Simulation summary

At the HSE06 level, BiSnInAu3 in R3, no. 146 (shear strain of +3.6% between the [11-20] and [1-100] directions) shows a density of states N(E) averaged over approximately EF ± 0.2 eV of 0.336 states/eV per atom, an E_strained − E_unstrained of 0.520 meV per atom and a shearing stress (τ) of 0.176 GPa. At the HSE06+SOC level, n-type carriers in RbZn4B3O9 in P2/c, no. 13 shows a thermoelectric power (TEP) at 300 K with doping of 1e+18 per cubic centimetre of -397 μV K⁻¹, a thermoelectric power (TEP) at 300 K with doping of 1e+19 per cubic centimetre of -207 μV K⁻¹ and a thermoelectric power (TEP) at 300 K with doping of 1e+20 per cubic centimetre of -67 μV K⁻¹. At the r2SCAN level, Ca2ZnAsP in Cmc21 (at 300 K) shows a κ_lat of 2.9 W m⁻¹ K⁻¹, a kL (no isotope scattering) of 2.9 W m⁻¹ K⁻¹, a κ_lat (grain size 100 nm) of 2.2 W m⁻¹ K⁻¹, a phonon thermal diffusivity of 1.7 mm²/s, an isochoric heat capacity per unit volume of 1.69 MJ/(m³ K) and a Cv-weighted anharmonic phonon linewidth as % of frequency of 1.5. At the r2SCAN+D4 level, Li4AgNBr2 in R-3m, no. 166 shows a CBM effective mass of 0.30 m₀. At the PBE0 level, Mg2InCr3S8 in R-3m (remark: not the ground state) shows a calculated largest gap near EF of 2.946 eV, a calculated E_LUMO − E_HOMO of 2.946 eV and a largest single-site spin moment (m_max) of 2.987 μB. At the r2SCAN level, U4Ru7B6 in Im-3m shows a G of 107 GPa and a Young's modulus E of 277 GPa. According to r2SCAN+rVV10, Cs2GeTe4 in Pnma, no. 62 has a C44 of 8.0 GPa, a C55 of 9.5 GPa and a C66 of 11.2 GPa. At the r2SCAN level, CuRhMg in Imma, no. 74 shows a bare conduction-electron plasma energy Ep of 4.98 eV, a lowest principal unscreened plasma frequency of 4.15 eV, a lowest plasmon excitation energy of 11.50 eV, a negative of the ratio of the real to the imaginary part of the permittivity at 633 nm of 0.43, a solar energy absorption of an opaque layer of 33 % and a daylight transmittance of a 10 nm film of 26 %. According to r2SCAN, rhombohedral LaAlO3 in R-3c (-3% biaxial strain in the (0001) plane) has a length of lattice vector a of 5.207 Å, a lattice parameter c of 13.29 Å, a mass per unit volume of 6.826 g/cm³, a ⟨dNN⟩ of 2.009 Å, a distance from oxygen to the closest atom in its first coordination shell of 1.868 Å and a first-shell O bond distance (max.) of 1.868 Å. In experiments on unstrained LaAlO3 (pseudocubic, R-3c), a = 3.788 Å (single crystal, pseudocubic cell). In experiments on unstrained LaAlO3 (rhombohedral perovskite, R-3c), the density is 6.51 g/cm³. According to r2SCAN, BaZnSi in P63/mmc has a volume-specific absorption cross-section σ_abs/V of a small sphere in H₂O (400–700 nm) of 13 μm²/μm³ and a volume-specific absorption cross-section σ_abs/V of a small sphere in H₂O (700–1350 nm) of 4.8 μm²/μm³. At the r2SCAN level, ZnSc6P2S3 in C2/m, no. 12 shows a plasma energy of 2.46 eV, an RMS Fermi velocity of 3.48 ×10⁵ m/s, a product of resistivity and mean free path of 31.5 ×10⁻¹⁶ Ω m², a min. plasma freq. of 2.17 eV, a largest principal plasma frequency of 2.65 eV and a product of bulk resistivity and mean free path (ρ0λ) along the optimal axis of 27.3 ×10⁻¹⁶ Ω m². At the r2SCAN+rVV10 level, VNb3Se8 in R-3m, no. 166 shows an orbital-resolved DOS at EF for Nb 4d (eV⁻¹ per Nb atom) of 0.57, an orbital-resolved DOS at EF for V 3d (eV⁻¹ per V atom) of 0.82 and an orbital-resolved DOS at EF for Se 4p (eV⁻¹ per Se atom) of 0.14. At the r2SCAN+rVV10 level, Mn3PtB2 in Fmm2, no. 42 shows a mean atomic volume of 10.7 Å³ per atom. At the HSE06+D3 level, a nanosheet of InSbSe in Pm, no. 6 (2-layer-thick film) shows a ⟨dNN⟩ of 2.694 Å, a thickness t measured between outermost atomic centres of 11.62 Å and a mean interlayer spacing ⟨d⟩ of 7.384 Å. At the r2SCAN level, Co6Sc12Si in Im-3, no. 204 shows a closest Co–Co contact distance of 2.13 Å, a first-neighbor distance r(Sc–Co) of 2.46 Å and a first-neighbor distance r(Sc–Si) of 3.14 Å. According to HSE06+SOC, n-type carriers in SnZnCuAgTe4 in I-4, no. 82 has a maximum PF/τ at 300 K of 4.4 ×10¹⁰ W/(m K² s), a maximum PF/τ at 600 K of 13 ×10¹⁰ W/(m K² s) and a maximum PF/τ at 900 K of 22 ×10¹⁰ W/(m K² s). At the r2SCAN+rVV10 level, Fr2AgInCl6 in Fm-3m shows a highest nuclear quadrupole resonance frequency of chlorine of 14.2 MHz. At the r2SCAN level, NbCaSbO6 in P-31c, no. 163 shows an electron occupation of the 4d subshell per niobium atom of 2.5, a niobium 4d band centre (filled states only, valence band top at zero) of -3.18 eV, an electron occupation of the 5s subshell per antimony atom of 0.7, an antimony 5s band centre (filled states only, valence band top at zero) of -7.14 eV, an electron occupation of the 5p subshell per antimony atom of 1.0 and an antimony 5p band centre (filled states only, valence band top at zero) of -4.11 eV. At the r2SCAN level, the (101) surface of Sr5Pd2In in I4/mcm (ending in Sr over Pd) shows a workfunction of 2.50 eV. According to r2SCAN shifted to the HSE06 gap, BiGd3O4Cl4 in Amm2, no. 38 has a refractive index n along [100] at λ = 589 nm of 2.11, a real part of the refractive index for E ∥ b at 589 nm of 2.11 and an index of refraction along c at a wavelength of 589 nm of 2.05. According to r2SCAN, Cu3IrSr in Cmcm, no. 63 has a bare conduction-electron plasma energy Ep of 4.14 eV, a lowest principal unscreened plasma frequency of 3.10 eV, a lowest plasmon excitation energy of 10.02 eV, a negative of the ratio of the real to the imaginary part of the permittivity at 633 nm of 0.12, a solar energy absorption of an opaque layer of 41 % and a daylight transmittance of a 10 nm film of 28 %. According to r2SCAN, the (101) surface of Na2H4Te2O7 in P-1 (ending in TeO over O) has a surface formation energy of 0.29 J/m². At the r2SCAN level, MgCaSrSi2O7 in P21, no. 4 shows an rms displacement of Sr along the a axis at 298 K of 0.085 Å, a √⟨u_b²⟩ of Sr at 298 K of 0.089 Å, a Sr c-axis RMS displacement at 298 K of 0.093 Å, an rms displacement of Ca along the a axis at 298 K of 0.098 Å, a √⟨u_b²⟩ of Ca at 298 K of 0.123 Å and a Ca c-axis RMS displacement at 298 K of 0.106 Å. At the r2SCAN+rVV10 level, Rb2TcCl5F in I4mm shows a conduction-band density-of-states effective mass of 15 m₀, a CB effective density of states at 300 K of 1.4e+21 cm⁻³, an energy of the next same-spin conduction band above the lowest conduction band of 0.07 eV, a hole eff. mass of 3.2 m₀, an effective hole mass for density of states calculations of 4.3 m₀ and a 300 K effective density of valence-band states NV of 2.2e+20 cm⁻³. According to derived from AMSET without the carriers' screening of phonons (r2SCAN's bands fitted to HSE06's, with spin-orbit coupling), and from the phonons' Boltzmann equation (r2SCAN), Ga3O3(AsO4) in R3m has an n-type zT_max at 900 K with κ_lat extrapolated from 300 K of 0.1192. At the r2SCAN+SOC level, holes in SrPdF4 in I4/mcm (remark: The undoped crystal's own electrons and holes change the coefficient by 10 μV/K or more up to 10¹⁸ per cm³ at 900 K, and the second set's often at heavier doping and lower temperature too. Those values hang on the gap, and on giving electrons and holes the same relaxation time. r2SCAN usually makes a gap too narrow. HSE06 gives these bands a gap of 3.58 eV; The holes are so heavy that they may hop rather than move in bands, which the calculation assumes) shows a thermoelectric power (TEP) at 900 K with doping of 1e+18 per cubic centimetre of 653 μV K⁻¹, a thermoelectric power (TEP) at 900 K with doping of 1e+19 per cubic centimetre of 650 μV K⁻¹, a thermoelectric power (TEP) at 900 K with doping of 1e+20 per cubic centimetre of 454 μV K⁻¹ and a thermoelectric power (TEP) at 900 K with doping of 1e+21 per cubic centimetre of 252 μV K⁻¹. According to r2SCAN+rVV10 shifted to the HSE06 gap, FrTlBr2 in R-3m has a threshold energy for direct absorption of 1 per micrometer of 4.29 eV, a calculated excess of the optical onset over the energy gap of 0.44 eV, a threshold energy for direct absorption of 10 per micrometer of 4.80 eV, an absorption coefficient at 589 nm from direct transitions of 0.00 per μm and a maximum theoretical PV efficiency for a 0.5-micrometer-thick absorber (direct absorption only) of 0.0 %. At the r2SCAN+rVV10 level, Gd2Cl3 in C2/m, no. 12 shows a root-mean-square displacement of Gd along one axis at 0 K of 0.036 Å and a root-mean-square displacement of Cl along one axis at 0 K of 0.055 Å. At the r2SCAN+D3 level, Ba2GdInSe5 in Cmc21 shows a calculated bandgap energy of 1.59 eV. As measured, it has a band gap of 2.24 eV (diffuse reflectance). According to r2SCAN, CuBa in P63/mmc, no. 194 has a ΔHf of -0.04 eV/atom. At the r2SCAN+U level, KFeCl3 in Pnma shows an average frequency weighted by the K partial VDOS of 108 cm⁻¹, an average frequency weighted by the Fe partial VDOS of 152 cm⁻¹ and an average frequency weighted by the Cl partial VDOS of 162 cm⁻¹. At the r2SCAN shifted to the HSE06 gap level, Li2SbCO7P in P21/m, no. 11 shows a threshold energy for direct absorption of 1 per micrometer of 5.51 eV, a calculated excess of the optical onset over the energy gap of 0.00 eV, a threshold energy for direct absorption of 10 per micrometer of 5.55 eV, an absorption coefficient at 589 nm from direct transitions of 0.00 per μm and a maximum theoretical PV efficiency for a 0.5-micrometer-thick absorber (direct absorption only) of 0.0 %.